AgCu<sub>2</sub>PO<sub>4</sub> (I-42m, tetragonal) by PBEsol => average volume per atom 11.6 Å³/atom
Sc<sub>7</sub>Ge<sub>2</sub>Te<sub>2</sub> (Imm2, orthorhombic) by r²SCAN => DOS at E<sub>F</sub> with SOC 0.55 per eV per atom
GdFeB<sub>4</sub> (Pbam, orthorhombic) by r²SCAN (remark: One compound that might be among its lowest competing phases, Gd2Fe7B7 (from the Materials Project, space group Pccn, with 128 atoms in its primitive cell), went uncalculated, so the energy above the hull may be too low) => convex hull distance ΔE<sub>hull</sub> 0.0 meV/atom
La<sub>2</sub>AuGaTe<sub>5</sub> (Cmc2<sub>1</sub>, orthorhombic) by r2SCAN+rVV10 => convex hull distance ΔE<sub>hull</sub> 74 meV/atom, cohesive energy E<sub>c</sub> 4.20 eV/atom, density 7.06 g cm⁻³, ΔE<sub>f</sub> with SOC -1.107 eV/atom
Ca<sub>3</sub>Al<sub>4</sub>Sn<sub>2</sub> (P-62m, hexagonal) by r²SCAN => ΔE<sub>f</sub> -0.44 eV/atom
Cu<sub>5</sub>Ga<sub>3</sub> (Cmcm, orthorhombic) by r²SCAN => width of the photon-energy range with hyperbolic dispersion 0.00 eV, interband ε<sub>2</sub> averaged over 800–2500 nm 36
ScS<sub>0.233</sub>P<sub>0.767</sub> (Fm-3m, cubic), disordered solid solution by r²SCAN => alloy formation energy relative to the end members -54.8 meV/atom, interaction parameter of mixing Ω<sub>mix</sub> -0.613 eV per shared site, density 3.41 g cm⁻³, excess volume relative to Vegard's law 0.0 %
ordered Cd<sub>0.5</sub>Zn<sub>0.5</sub>Se (I-42d, tetragonal), cadmium vacancy by r2SCAN+rVV10 with HSE06 band edges (remark: further charges may be stable) => number of unpaired electrons (q = +2) 0.00, number of unpaired electrons (q = -1) 1, number of unpaired electrons (q = -2) 0.00
Sc3Pd2Pt (P4/mmm) by r²SCAN => ΔE<sub>f</sub> -1.04 eV/atom
delta′-LiAl<sub>3</sub> by r²SCAN => stiffness matrix element C<sub>11</sub> 147 GPa, stiffness matrix element C<sub>12</sub> 31.5 GPa, stiffness matrix element C<sub>44</sub> 45.6 GPa
Sc<sub>7</sub>Sn<sub>3</sub> (Immm, orthorhombic) by r²SCAN => plasma energy ħω_p 2.20 eV, rms Fermi velocity ⟨v_F²⟩^(1/2) 2.47 ×10⁵ m/s, bulk resistivity × electron mean free path 27.7 ×10⁻¹⁶ Ω m², plasma frequency along the direction where it is lowest 1.63 eV, highest plasma frequency ω<sub>p</sub> in any direction 2.54 eV, product of bulk resistivity and mean free path (ρ<sub>0λ</sub>) along the optimal axis 21.0 ×10⁻¹⁶ Ω m²
Dy<sub>5</sub>Tl<sub>3</sub> (I4/mcm, tetragonal) by r²SCAN => ε″ (interband, 0.5 eV) 58, ε″ (interband, 0.75 eV) 42, ε″ (interband, 1 eV) 38, ε″ (interband, 1.25 eV) 32, ε″ (interband, 1.5 eV) 22, ε″ (interband, 2 eV) 11
LiTlBaBr<sub>4</sub> (P2<sub>1</sub>/m, monoclinic) by r2SCAN+rVV10 => electric field gradient V<sub>zz</sub> at Li -0.039 ×10²¹ V/m², quadrupole asymmetry parameter for lithium 0.58, Li quadrupolar coupling magnitude 0.038 MHz, frequency of the uppermost Li NQR line 0.020 MHz, electric field gradient V<sub>zz</sub> at Tl -4.89 ×10²¹ V/m², quadrupole asymmetry parameter for thallium 0.91
Sc<sub>2</sub>RhSi<sub>2</sub> (P4/mbm, tetragonal) by r²SCAN => reflectance at 450 nm 50 %, reflectance at 550 nm 47 %, reflectance at 633 nm 44 %, reflectance at 650 nm 44 %
calcite-type vanadium borate, at 300 K by r2SCAN+U => wavenumber below which modes carry 50% of the heat in a polycrystal with 100 nm grains 179 1/cm, wavenumber below which modes carry 90% of the heat in a polycrystal with 100 nm grains 313 1/cm
BiMg<sub>2</sub>ZrO<sub>6</sub> (R3, rhombohedral) by r2SCAN and HSE06 (remark: signs depend on the cell's orientation) => e<sub>11</sub> 0.06 C/m², e<sub>14</sub> -0.25 C/m², e<sub>15</sub> -0.47 C/m², e<sub>22</sub> -0.20 C/m², e<sub>31</sub> 0.73 C/m², e<sub>33</sub> 0.70 C/m²
CuAuTeSe3 (P21/m) by HSE06+SOC => ratio of electrical conductivity to relaxation time along the highest-conductivity axis at 300 K without doping 0.0014 ×10¹⁸ per Ω m s, ratio of electrical conductivity to relaxation time along the highest-conductivity axis at 600 K without doping 0.14 ×10¹⁸ per Ω m s, ratio of electrical conductivity to relaxation time along the highest-conductivity axis at 900 K without doping 0.88 ×10¹⁸ per Ω m s, second-highest principal conductivity over scattering time at 300 K without doping 0.0013 ×10¹⁸ per Ω m s, second-highest principal conductivity over scattering time at 600 K without doping 0.11 ×10¹⁸ per Ω m s, second-highest principal conductivity over scattering time at 900 K without doping 0.60 ×10¹⁸ per Ω m s
MnSbO<sub>2</sub>At (P2<sub>1</sub>/m, monoclinic) by r2SCAN+rVV10 shifted to the HSE06 gap => refractive index n along [010] at λ = 589 nm 2.49, refractive index at 589 nm in a direction 20° from the a axis 2.61, refractive index (589 nm, 18° from c) 2.76
LiTa<sub>3</sub>Rh<sub>4</sub>Sb<sub>4</sub> (I-42m, tetragonal) by r²SCAN => convex hull distance ΔE<sub>hull</sub> 0.0 meV/atom, cohesive energy E<sub>c</sub> 5.43 eV/atom, density 10.33 g cm⁻³, ΔE<sub>f</sub> with SOC -0.648 eV/atom
Fd-3m Si(111) covered by P6<sub>3</sub>/m PrBr<sub>3</sub>(10-10) by r2SCAN+rVV10 => minimum interfacial distance 2.45 Å
SrIr2Al5 (Immm) by r²SCAN => mean Sr Bader volume 19.2 Å^3, mean Ir Bader volume 40.6 Å^3, mean Al Bader volume 10.4 Å^3
Ag3Cu3P2S8 (P1) by r2SCAN shifted to the HSE06 gap => refractive index n (λ → ∞) 2.61, high-frequency dielectric constant 6.83, index of refraction at 589 nm 2.81, birefringence Δn at long wavelengths 0.053, birefringence value (Δn) at λ = 589 nm 0.065, direct absorption onset at α = 1 μm⁻¹ 2.63 eV
NaInGeS<sub>3</sub> (P2<sub>1</sub>/m, monoclinic) by r²SCAN => bandgap (r2SCAN, SOC not included) 1.34 eV
CaAl<sub>2</sub>TiN<sub>4</sub> (R-3m, rhombohedral), (01-12) surface plane by r²SCAN => VBM depth below vacuum 3.81 eV
ordered Mo<sub>0.75</sub>W<sub>0.25</sub>Se<sub>0.25</sub>S<sub>1.75</sub> (Cm, monoclinic) by HSE06+D3(BJ) => calculated electronic band gap 1.38 eV
ordered Ga<sub>0.5</sub>Al<sub>0.5</sub>BSb<sub>2</sub> (Cm, monoclinic) by rVV10 (remark: doubtful: the gap is so narrow that the bands may be crossed or inverted) => calculated lowest direct band-gap energy E<sub>dir</sub> 0.127 eV
Pd2Pt2Ni4Si3Ge (Pm) by PBEsol => ΔE<sub>f</sub> -0.66 eV/atom
Mn<sub>3</sub>Co (Pm-3m, cubic), on the lattice of Mn3Ir by r²SCAN => DOS within ~0.2 eV of E<sub>F</sub> 0.489 states/eV per atom, average v<sub>F</sub> 4.551 10⁵ m/s, near-E<sub>F</sub> spin polarization -46.26 %, maximum local spin moment 3.958 μ_B
NaCoGe<sub>2</sub>O<sub>6</sub> (Cm, monoclinic) by r²SCAN => magnetic moment 0.00 μB/atom
cinnabar-type mercuric oxide by r2SCAN+rVV10 and r2SCAN => Fröhlich coupling constant α for electrons 2.71, electron polaron binding energy 102 meV, Fröhlich coupling constant α for holes 2.21, E<sub>bind</sub> of the hole polaron 83 meV, polaron effective mass m<sub>p</sub>* (holes) 2.5 mₑ, averaged LO-phonon energy E<sub>LO</sub> 36 meV
HfSi<sub>2</sub> contact to Si(001), with interfacial Bi by r²SCAN => γ<sub>int</sub> 1.31 J m⁻²
whewellite (CaC<sub>2</sub>O<sub>4</sub>·H<sub>2</sub>O) by r2SCAN+rVV10 shifted to the HSE06 gap => refractive index n along [010] at λ = 589 nm 1.53, principal refractive index at 589 nm (axis close to the bc-plane normal) 1.61, refractive index (589 nm, 9° from c) 1.70; vs experimental value: refractive index 1.489 (whewellite, at 589 nm, least principal value)